At the DFT (LDA) level, NiTe2 in R-3m shows a volume of 24.5 Å³ per atom. Measurements on NiTe2 (P-3m1) find a volume of 22.94 Å³/atom (diffraction).
According to DFT (r2SCAN), BiTa3S6 in P6322 has a volume of 20.8 Å³ per atom.
At the r2SCAN+rVV10 level, RbYCuSe3 in P21/m shows a volume of 28.3 Å³ per atom.
At the SevenNet-l3i5 (machine-learned potential) level, CaRu3B2 in P6/mmm shows a volume of 13.4 Å³ per atom.